Simulation summary

[r2SCAN+rVV10] Na₂NdAcTe₄ (P2/m) (remark: 4f levels left out): convex hull distance ΔE_hull = 7 meV per atom, mass per unit volume = 5.56 g cm⁻³, formation energy E_f calculated with spin–orbit coupling (SOC) = -1.590 eV atom⁻¹
[r2SCAN+rVV10] In₂HfF₆ (P3̄m1): average electron effective mass = 0.57 m_0
[r2SCAN with spin–orbit coupling] YSc₅N₆ (C2/m) (remark: The undoped crystal's own electrons and holes change the coefficient by 10 μV/K or more up to 10¹⁹ per cm³ at 600 K and up to 10²⁰ at 900 K, and the second set's often at heavier doping and lower temperature too. Those values, of which some even have their sign reversed, hang on the gap, and on giving electrons and holes the same relaxation time. r2SCAN usually makes a gap too narrow. HSE06 gives these bands a gap of 0.94 eV): 300 K intrinsic carrier concentration = 1.2e+16 per cm³, 600 K intrinsic carrier concentration = 1.4e+18 per cm³, 900 K intrinsic carrier concentration = 9.4e+18 per cm³
[r2SCAN+rVV10] Na₂SnBr₅ (Cmcm): ρλ along the worst axis = 775 ×10⁻¹⁶ Ω m²
[GW (G₀W₀@r2SCAN)] Li3Mg2Al7Sb4Te8 (P1), start: r²SCAN: theoretical E_g = 2.46 eV
[r2SCAN with spin–orbit coupling] alpha-FeP4 (P21/c) (remark: The undoped crystal's own electrons and holes change the coefficient by 10 μV/K or more up to 10¹⁸ per cm³ at 900 K, and the second set's often at heavier doping and lower temperature too. Those values hang on the gap, and on giving electrons and holes the same relaxation time. r2SCAN usually makes a gap too narrow): intrinsic conductivity normalised by the relaxation time τ at 600 K = 6e-05 ×10¹⁸ per Ω m s
[r2SCAN meta-GGA] Au14InAl (Amm2): minimum gold–aluminum bond distance d_min = 2.68 Å, shortest Au–Au bond length = 2.82 Å, minimum gold–indium bond distance d_min = 2.86 Å
[r2SCAN meta-GGA] CsH₂BrF₈ (C2/m): average electron effective mass = 17.00 m_0
[a calculation of the electrons' pair interaction (RPA screening on LDA's bands, with Morel-Anderson retardation)] LaMg₄Ni (P6̄2m): μ* (ħω_ph = 25 meV) = 0.19
[r2SCAN meta-GGA] NbMn₂Ga₅ (I4/mmm): total magnetic moment per atom = 0.71 μ_B/atom
[r2SCAN meta-GGA] V2NiGe (P21/m): V-3d N(E_F) per eV per V atom = 0.74, Ni-3d N(E_F) per eV per Ni atom = 0.53, Ge-4s N(E_F) per eV per Ge atom = 0.013, Ge-4p N(E_F) per eV per Ge atom = 0.13
[r2SCAN meta-GGA] Cu₂CdO₄ (I4₁/a) (remark: without LO-TO splitting): highest Γ-point phonon frequency = 696 cm^-1
[r2SCAN meta-GGA] ordered In₀.₅Ga₀.₅P (Pmm2): V/N = 19.0 Å³/atom
[r2SCAN meta-GGA] InGa₂CrSe₆ (C2/c): average electron effective mass = 1.40 m_0
[rev-vdW-DF2] AgInSTe (I212121): V/N = 29.6 Å³/atom
[HSE06 hybrid DFT] Cu₉Fe₉S₁₆ (P4̄2m): theoretical smallest direct band-gap energy E_g,dir = 0.14 eV
[r2SCAN meta-GGA] Ti5TaOs4 (P4/mmm): V/N = 15.2 Å³/atom
[r2SCAN with HSE06 band edges] rutile MgF2 (P42/mnm), interstitial H (remark: further charges may be stable): zero-phonon transition energy for hole capture by the q = -1 defect = 6.65 eV, Franck-Condon shift d_FC for capture of a hole by a center of charge -1 = 2.99 eV, mean phonon energy of the q → q + 1 hole-capture transition with q = -1 = 49 meV, lower-bound estimate of the Huang–Rhys parameter S for hole trapping in charge state -1 = 60.8, ΔE_b (classical, nonradiative hole capture, q = -1) = 1.12 eV, free-to-bound emission peak (radiative hole capture, initial q = -1) = 3.66 eV
[HSE06 with r2SCAN's spin-orbit shift] 1L-ZrS₃/1L-antimonene: theoretical E_g(bottom layer) = 1.47 eV, theoretical E_g(top layer) = 2.01 eV
[r2SCAN meta-GGA] monoclinic KClO₃ (remark: without LO-TO splitting): highest Γ-point phonon frequency = 988 cm^-1 [measured: highest zone-centre phonon = 982 cm⁻¹ (Raman)]
[r2SCAN+rVV10] TlAg₂ICl₂ (P2₁/m): convex hull distance ΔE_hull = 26 meV per atom, cohesive energy (E_coh) = 2.83 eV atom⁻¹, mass per unit volume = 6.14 g cm⁻³, formation energy E_f calculated with spin–orbit coupling (SOC) = -0.663 eV atom⁻¹
[DFT (PBEsol)] Cu4MnSe4 (I-42m): lowest zone-center optical phonon frequency (negative if imaginary) = 63.98 cm^-1
[r2SCAN with spin–orbit coupling] CaRh₂Si₂ (I4/mmm) (remark: The undoped crystal's own electrons and holes change the coefficient by 10 μV/K or more up to 10²¹ per cm³ at 300 K, up to 10²¹ at 600 K and up to 10²¹ at 900 K, and the second set's often at heavier doping and lower temperature too. Those values hang on the overlap, and on giving electrons and holes the same relaxation time. HSE06 gives these bands no gap): Seebeck coefficient S_a of the undoped material at room temperature = -2 uV/K, Seebeck coefficient S_a of the undoped material at 600 K = -3 uV/K, Seebeck coefficient S_a of the undoped material at 900 K = -3 uV/K, S_c (undoped, 300 K) = 2 uV/K, S_c (undoped, 600 K) = 3 uV/K, S_c (undoped, 900 K) = 4 uV/K
[r2SCAN meta-GGA] Bi2(SO4)3 (C2/c): pressure coefficient dω/dp of the highest optical phonon = 4.8 cm-1/GPa, mode gamma of the highest-energy phonon = 0.15, lowest mode Grüneisen parameter γ_i, excluding modes below 50 cm-1 = -0.37, B_0 = 38 GPa